When Na4SnSb3 (No. 38) is calculated with r2SCAN+rVV10, the energy of formation is -0.39 eV per atom.

When In3ScO6 (No. 146) (-2% biaxial strain in the (0001) plane) is calculated with PBE, the lattice constant a is 5.413 Å, the lattice constant c is 15.01 Å, the density is 6.349 g/cm³, the mean distance to the nearest neighbour is 2.107 Å, the shortest distance from Sc to its first shell of neighbours is 2.069 Å and the longest distance from Sc to its first shell of neighbours is 2.205 Å.

When SrSn2 (No. 74) is calculated with r2SCAN, the volume is 31.4 Å³ per atom.

We ran r2SCAN+rVV10 on Li2SrGeS4 (No. 121) and found that its volume is 20.7 Å³ per atom. In experiments on it, the volume is 20.73 Å³/atom (293 K, diffraction).